Calculated properties

According to r2SCAN+D3, diamond cubic Si [Fd-3m] has a rigidity modulus μ of the isotropic aggregate of 69.0 GPa, an orientation-averaged Young's modulus of 168 GPa, a Poisson coefficient ν in the isotropic approximation of 0.214, an elastic stiffness constant C11 of 169 GPa, an elastic stiffness constant C12 of 62.3 GPa and an elastic stiffness constant C13 of 62.3 GPa. In the lab, it shows a shear modulus of 66.2 GPa, a Young's modulus of 160 GPa (298 K), a Poisson's ratio of 0.22 (298 K), a C11 of 166 GPa (diamond, single crystal, pure), a C12 of 63.93 GPa (diamond, 293 K) and a C13 of 67.4 GPa (single crystal, sample axes, axes 1 and 2 not cube axes, laser ultrasonics group velocity). According to PBE+U, rutile NiF2 [No. 136] has a rigidity modulus μ of the isotropic aggregate of 41.5 GPa, an orientation-averaged Young's modulus of 110 GPa, a Poisson coefficient ν in the isotropic approximation of 0.323, an elastic stiffness constant C11 of 126 GPa, an elastic stiffness constant C12 of 91.4 GPa and an elastic stiffness constant C13 of 77.7 GPa. Measurements on it find a shear modulus of 45.9 GPa (rutile, 300 K, Hill average from single-crystal elastic constants, ultrasonic pulse), a Poisson's ratio of 0.331 (rutile, 300 K, Hill average from single-crystal elastic constants, ultrasonic pulse), a C11 of 145 GPa (300 K, ultrasonic pulse superposition), a C12 of 110.4 GPa (300 K, ultrasonic pulse superposition) and a C13 of 90.9 GPa (300 K, ultrasonic pulse superposition). At the revPBE+D3 level, CeS [Fm-3m] shows a rigidity modulus μ of the isotropic aggregate of 55.6 GPa, an orientation-averaged Young's modulus of 140 GPa, a Poisson coefficient ν in the isotropic approximation of 0.258, an elastic stiffness constant C11 of 277 GPa, an elastic stiffness constant C12 of 5.8 GPa and an elastic stiffness constant C13 of 5.8 GPa. At the DFT-PBE level, fcc Au shows a rigidity modulus μ of the isotropic aggregate of 18.5 GPa, an orientation-averaged Young's modulus of 53.2 GPa, a Poisson coefficient ν in the isotropic approximation of 0.437, an elastic stiffness constant C11 of 155 GPa, an elastic stiffness constant C12 of 133 GPa and an elastic stiffness constant C13 of 133 GPa. When it is measured, the shear modulus is 27.5 GPa, the Young's modulus is 78 GPa (293 K), the Poisson's ratio is 0.44 (polycrystal, 295 K), the C11 is 190 GPa and the C12 is 162 GPa (cubic, 298 K).